First-principles data

ZrSiO4 (I41/amd) / PBEsol, quasi-harmonic to first order / orientationally averaged linear TEC α at T = 300 K (GGA-PBEsol) 2.8 ×10⁻⁶ K⁻¹ / mean linear CTE (300–1000 K, PBEsol) 4.0 ×10⁻⁶ K⁻¹ / mode-averaged Grüneisen parameter at 300 K calculated with the PBEsol functional 0.69 / isochoric thermal pressure coefficient at 300 K calculated with the PBEsol functional 1.78 MPa/K / a-axis thermal expansion coefficient at 300 K (PBEsol) 2 ×10⁻⁶ K⁻¹ / PBEsol thermal expansion coefficient of lattice parameter b at T = 300 K 2 ×10⁻⁶ K⁻¹; vs measured: linear thermal expansion coefficient 3.4 10⁻⁶/K (powder, 298 K), Grüneisen parameter 0.89 (zircon, from thermal expansion, bulk modulus and specific heat, from elastic constants), linear thermal expansion coefficient 3.7 10⁻⁶/K (zircon, single crystal, in the basal plane)